Simulation summary

Calculations on orthorhombic LuOsB4 [Pbam, #55] with r²SCAN yield a distance to the convex hull of 4 meV per atom, a cohesive energy of 6.84 eV/atom, a D(EF) of 0.14 per eV per atom, a band-structure Sommerfeld coefficient γ_band of 1.98 mJ/(mol K²), a mass per unit volume of 11.44 g/cm^3 and a ΔEf with SOC of -0.630 eV/atom. With r²SCAN, we obtain for SrCuAuGe2 [I-4m2] a distance to the convex hull of 17 meV per atom, a cohesive energy of 3.82 eV/atom, a D(EF) of 0.29 per eV per atom, a band-structure Sommerfeld coefficient γ_band of 3.45 mJ/(mol K²), a mass per unit volume of 8.20 g/cm^3 and a ΔEf with SOC of -0.459 eV/atom. With r²SCAN, we obtain for Ta5B2As [I4/mcm] a distance to the convex hull of 0.0 meV per atom, a cohesive energy of 7.58 eV/atom, a D(EF) of 0.20 per eV per atom, a band-structure Sommerfeld coefficient γ_band of 3.76 mJ/(mol K²), a mass per unit volume of 14.79 g/cm^3 and a ΔEf with SOC of -0.710 eV/atom. As measured, CeSn3 (Pm-3m) has a Sommerfeld coefficient of 52.8 mJ/(mol K²) (AuCu3 type, low-temperature linear term) and a formation enthalpy of -234.4 kJ/mol (powder, direct calorimetry). With r²SCAN, we obtain for cubic CeSn3 [Pm-3m, #221] a distance to the convex hull of 0.0 meV per atom, a cohesive energy of 3.97 eV/atom, a D(EF) of 0.76 per eV per atom, a band-structure Sommerfeld coefficient γ_band of 7.20 mJ/(mol K²), a mass per unit volume of 7.75 g/cm^3 and a ΔEf with SOC of -0.545 eV/atom. With r²SCAN, we obtain for cubic Ca6Mg2O [Fm-3m, #225] a distance to the convex hull of 68 meV per atom, a cohesive energy of 2.78 eV/atom, a D(EF) of 0.87 per eV per atom, a band-structure Sommerfeld coefficient γ_band of 18.36 mJ/(mol K²) and a mass per unit volume of 1.89 g/cm^3. With r²SCAN, we obtain for orthorhombic Gd4C2Cl3 [Pnma, #62] a distance to the convex hull of 0.0 meV per atom, a cohesive energy of 5.46 eV/atom, a D(EF) of 0.21 per eV per atom, a band-structure Sommerfeld coefficient γ_band of 4.50 mJ/(mol K²) and a mass per unit volume of 6.45 g/cm^3. Calculations on BaMg2Ni9 [R-3m] with r²SCAN yield a distance to the convex hull of 100 meV per atom, a cohesive energy of 3.93 eV/atom, a D(EF) of 0.83 per eV per atom, a band-structure Sommerfeld coefficient γ_band of 23.4 mJ/(mol K²) and a mass per unit volume of 7.18 g/cm^3. With r²SCAN, we obtain for orthorhombic Cr2Ni5Rh [Immm, #71] a distance to the convex hull of 63 meV per atom, a cohesive energy of 4.43 eV/atom, a D(EF) of 1.19 per eV per atom, a band-structure Sommerfeld coefficient γ_band of 22.48 mJ/(mol K²) and a mass per unit volume of 8.94 g/cm^3. Calculations on hexagonal Y10CoZn3 [P63/mmc, #194] with r²SCAN yield a distance to the convex hull of 12 meV per atom, a cohesive energy of 3.78 eV/atom, a D(EF) of 0.72 per eV per atom, a band-structure Sommerfeld coefficient γ_band of 23.7 mJ/(mol K²) and a mass per unit volume of 5.13 g/cm^3. With r²SCAN, we obtain for tetragonal RhPtZn2 [P4/mmm, #123] a distance to the convex hull of 18 meV per atom, a cohesive energy of 4.08 eV/atom, a D(EF) of 0.25 per eV per atom, a band-structure Sommerfeld coefficient γ_band of 2.40 mJ/(mol K²), a mass per unit volume of 13.04 g/cm^3 and a ΔEf with SOC of -0.545 eV/atom. With r²SCAN, we obtain for LaNiSb [P63mc] a distance to the convex hull of 54 meV per atom, a cohesive energy of 4.68 eV/atom, a D(EF) of 0.33 per eV per atom, a band-structure Sommerfeld coefficient γ_band of 2.34 mJ/(mol K²), a mass per unit volume of 7.42 g/cm^3 and a ΔEf with SOC of -0.969 eV/atom. Calculations on orthorhombic Sr6Au5Bi [Cmmm, #65] with r²SCAN yield a distance to the convex hull of 74 meV per atom, a cohesive energy of 3.33 eV/atom, a D(EF) of 0.55 per eV per atom, a band-structure Sommerfeld coefficient γ_band of 15.6 mJ/(mol K²), a mass per unit volume of 8.19 g/cm^3 and a ΔEf with SOC of -0.804 eV/atom.